We ran r2SCAN+U on Li4CaCu3F12 in Im-3 and found that its volume is 9.8 Å³/atom. We ran r2SCAN+rVV10 on RbInSn2Cl6 in C2/c and found that its volume is 31.2 Å³/atom. When Cs3CuZn2F9 in C2/m is calculated with r2SCAN+U, the volume is 15.8 Å³/atom. We ran PBEsol on BaSrZr2O6 in R3m (under 15 GPa pressure) and found that its volume is 13.3 Å³/atom. When Pd6Ag2B in Fm-3m is calculated with PBEsol, the volume is 14.3 Å³/atom. We ran HSE06 on MgSn5 in R32 and found that its volume is 26.0 Å³/atom. We ran r2SCAN+D3(BJ) on AuC4N3 in Ima2 and found that its volume is 15.5 Å³/atom. When Li4Sm3TbTe8 in R-3m is calculated with r2SCAN+rVV10, the volume is 29.2 Å³/atom. When La3Nb2N6 in I4/mmm is calculated with r2SCAN, the volume is 15.2 Å³/atom. Measurements on La3Nb2N6 (I4/mmm) find a volume of 15.17 Å³/atom (155 K, diffraction). We ran r2SCAN on ZrNbMn4 in F-43m (spins up-up-down-down) (remark: doubtful) and found that its volume is 15.2 Å³/atom. We ran r2SCAN+SOC on Cu3O in P-31m and found that its volume is 10.7 Å³/atom. We ran r2SCAN+rVV10 on V2O5·3H2O in P1 and found that its volume is 10.2 Å³/atom. We ran r2SCAN on Ba2SrZn3 in P4/mmm and found that its volume is 32.2 Å³/atom. When FeAl2Se4 in I-4 is calculated with r2SCAN, the volume is 24.5 Å³/atom. When Cu2In2SnSb in R3m is calculated with LDA, the volume is 20.8 Å³/atom. When Nb2CuSn in P4/mmm is calculated with SevenNet-l3i5 (machine-learned potential), the volume is 17.2 Å³/atom. We ran PET-OMAD-S (machine-learned potential) on Cu2InBS4 in I-4 and found that its volume is 17.1 Å³/atom. When Pt2IrTe4 in R-3m is calculated with r2SCAN+rVV10, the volume is 23.4 Å³/atom. When Fr2PuO2Br4 in P2_1/c is calculated with r2SCAN+U, the volume is 35.8 Å³/atom. When AgSb(SO4)2 in R-3 is calculated with r2SCAN, the volume is 12.8 Å³/atom. When Zr3Ni4Zn2 in C2/m is calculated with r2SCAN+rVV10, the volume is 15.0 Å³/atom. We ran r2SCAN on Ti2ZrNi in P4/mmm and found that its volume is 16.5 Å³/atom. We ran r2SCAN+rVV10 on Pb6CdS7 in I4/mmm and found that its volume is 25.5 Å³/atom. When Cs2RbCrCl6 in Fm-3m is calculated with r2SCAN+U+rVV10, the volume is 31.2 Å³/atom.